DFT results

MACE-MPA-0 (machine-learned potential) predicts that Sc6CoNi3Zn2 (space group #107) ((001) plane strained biaxially by +1.6%) has a lowest zone-centre optic mode frequency (negative when imaginary) of 57.50 cm-1.
r²SCAN predicts that Y2Sc2Sn2C (space group #139) has an elastic stiffness constant C11 of 180 GPa, an elastic stiffness constant C12 of 43.2 GPa, an elastic stiffness constant C13 of 29.2 GPa, an elastic stiffness constant C33 of 163 GPa, an elastic stiffness constant C44 of 38.1 GPa and an elastic stiffness constant C66 of 77.8 GPa.
HSE gives Ru2Ge3 (space group #167) (+1% biaxial (10-10) strain at constant perpendicular cell length) a mean nearest-neighbour distance of 2.412 Å, a shortest Ge–neighbor distance in the first coordination shell of 2.410 Å and a distance from germanium to the furthest atom in its first coordination sphere of 2.521 Å.
r²SCAN gives Ca2RuIr3Ga4 (space group P-4m2) an orbital-resolved DOS at EF for Ca 3d (eV⁻¹ per Ca atom) of 0.15, an orbital-resolved DOS at EF for Ru 4d (eV⁻¹ per Ru atom) of 1.32, an orbital-resolved DOS at EF for Ir 5d (eV⁻¹ per Ir atom) of 0.45, an orbital-resolved DOS at EF for Ga 4s (eV⁻¹ per Ga atom) of 0.047 and an orbital-resolved DOS at EF for Ga 4p (eV⁻¹ per Ga atom) of 0.24.
r²SCAN gives Hf2Cu2In (space group #127) an elastic stiffness constant C11 of 220 GPa, an elastic stiffness constant C12 of 68.5 GPa, an elastic stiffness constant C13 of 125 GPa, an elastic stiffness constant C33 of 139 GPa, an elastic stiffness constant C44 of 95.6 GPa and an elastic stiffness constant C66 of 81.6 GPa.
r²SCAN predicts that Hf2RhIn (space group #123) has an absolute local spin moment on Hf including SOC of 0.18 Bohr magnetons.
r²SCAN predicts that LaMnCuGe2 (space group #119) has a shear modulus G of 57.9 GPa, an E-modulus of 143 GPa, a ν of 0.24, a volumetric mass density of 7.06 g/cc, a bulk modulus under hydrostatic loading of 91.2 GPa and a universal anisotropy index A^U of 0.19.
r²SCAN+rVV10 predicts that Ba12FeSi3S20 (space group Pm) (at 600 K) has a third-order anharmonic force in classically sampled thermal configurations as a percent of the harmonic force of 26, a 4ph percentage of the scattering rate of heat-carrying modes of 12 and a coherences' conductivity κC as a percentage of total lattice thermal conductivity of 36.
HSE gives RuBe2H6 (space group #148) a calculated band gap of 4.35 eV.
r²SCAN+rVV10 gives CsYVS4 (space group #11) an average net Bader charge per Cs atom of 0.84 e, an average net Bader charge per Y atom of 2.03 e, an average net Bader charge per V atom of 1.54 e and an average net Bader charge per S atom of -1.10 e.
r²SCAN predicts that Cs2OsH7 (space group #15) has a distance to the convex hull of 53 meV atom⁻¹, an energy of cohesion of 2.77 eV/atom, a volumetric mass density of 4.43 g/cc and a SOC-corrected formation energy of -0.185 eV/atom.
DFT-LDA gives the Fe3Al2Ge (10-10) surface (space group #194) (4.2 Å thick layer) a total magnetic moment per atom of 1.23 Bohr magnetons per atom.
AM05 predicts that Li (space group #229) (remark: from a calculation that gave no moduli) has a C44 of 10.2 GPa and a C66 of 10.2 GPa. As measured, Li (Im-3m) has a C44 of 8.78 GPa (bcc, single crystal, 298 K).
r²SCAN predicts that Pd5AlGe (space group P4/mmm) has an average volume per atom of 15.3 Å³ per atom.
r²SCAN+rVV10 gives amorphous silicon aluminum oxynitride (Si0.53Al0.47O1.586N0.119) (remark: a learned potential made the glass) a specific mass of 2.67 g/cc.
r²SCAN+U predicts that Th3PuO8 (space group R-3m) has an opposite-spin valence band edge below the VBM of 0.75 eV and an onset of opposite-spin states above the bottom of the conduction band of 0.96 eV.
HSE predicts that Y4AlSiO8N (space group #14) has a calculated smallest valence-to-conduction band separation at the same k-point of 5.40 eV and a calculated fundamental gap including spin–orbit effects of 5.24 eV. Experimentally, Y4AlSiO8N (P21/c) has a band gap of 4.56 eV (powder, 295 K, diffuse reflectance).
r²SCAN+rVV10 predicts that Au6AlP3 (space group P-3) has an average volume per atom of 18.8 Å³ per atom.
HSE gives CaIr2SiP (space group #107) (in the unit cell of CaCo2SiP) a DOS within ~0.2 eV of EF of 0.225 states/eV per atom.
HSE gives Ag2BeSiSe4 (space group #82) a calculated band gap of 2.45 eV.
r²SCAN+SOC predicts that mobile holes (h⁺) in Ag5(PO4)F2 (space group #38) (remark: The undoped crystal's own electrons and holes change the coefficient by 10 μV/K or more up to 10¹⁸ per cm³ at 300 K, up to 10¹⁹ at 600 K and up to 10²⁰ at 900 K, and the second set's often at heavier doping and lower temperature too. Those values, of which some even have their sign reversed, hang on the gap, and on giving electrons and holes the same relaxation time. r2SCAN usually makes a gap too narrow. HSE06 gives these bands a gap of 1.47 eV) has a Seebeck coefficient (1e+18 cm⁻³ doping, 600 K) of -138 uV/K, a Seebeck coefficient (1e+19 cm⁻³ doping, 600 K) of 232 uV/K, a Seebeck coefficient (1e+20 cm⁻³ doping, 600 K) of 333 uV/K and a Seebeck coefficient (1e+21 cm⁻³ doping, 600 K) of 141 uV/K.
r²SCAN+rVV10 predicts that Ti2TeSe3 (space group #12) has a bulk modulus K of 33 GPa.
r²SCAN gives Co2Ni3Ir (space group #65) (remark: metallic, and in good metals electrons carry most of the heat) a K/μ of 2.46, a longitudinal sound velocity vL of 5.52 km/s, a S-wave velocity VS of 2.83 km/s, a Debye-averaged speed of sound of 3.17 km/s, a Debye temp. of 419 K and a minimal lattice thermal conductivity (k_min) of 1.2 W m-1 K-1.
r²SCAN+rVV10 gives orthorhombic ScGe2 (010) on orthorhombic SrBi2Ta2O9 (100) a shortest interfacial contact distance of 2.01 Å and an interfacial dipole of 0.35 eV.
r²SCAN+rVV10 with HSE06 band edges predicts that the orthorhombic TlI (010)/tetragonal BaTe2 (112) heterojunction has a valence-band offset (TlI minus BaTe2) of -1.19 eV.
HSE predicts that SrPb4Se5 (space group I4/m) has a calculated smallest valence-to-conduction band separation at the same k-point of 1.54 eV.
r²SCAN predicts that Zn(OH)F (space group #62) has an electron m* (∥ a) of 0.39 m_e, an electron effective mass along the b axis of 0.40 m_e and a conduction-band effective mass along c of 0.46 m_e.
B3LYP predicts that CsLiSO4 (space group Pnma) has an average volume per atom of 17.1 Å³ per atom. In experiments on it, the volume is 16.25 Å³/atom (diffraction).
HSE gives RuCuTi2 (space group #225) a DOS within ~0.2 eV of EF of 0.469 states/eV per atom and an average electron speed at the Fermi level of 4.400 10⁵ m/s.
HSE predicts that MoAg (space group P21/m) (remark: doubtful: it includes the strain energy of another functional's geometry) has an E_form of 0.50 eV/atom.
r²SCAN predicts that Ta4MoMn (space group #123) has an electronic density of states at the Fermi level N(EF) of 0.56 per eV per atom.
r²SCAN gives Sr2Ag4ZnIn3 (space group #115) an ε1 at 633 nm of -15 and an imaginary part of the dielectric constant at a wavelength of 633 nm of 10.